What is the first ionisation energy of lanthanum (La)? It is 5.58 eV.

In the gas phase, cerium (Ce) has a first ionisation energy of 5.54 eV as a free atom.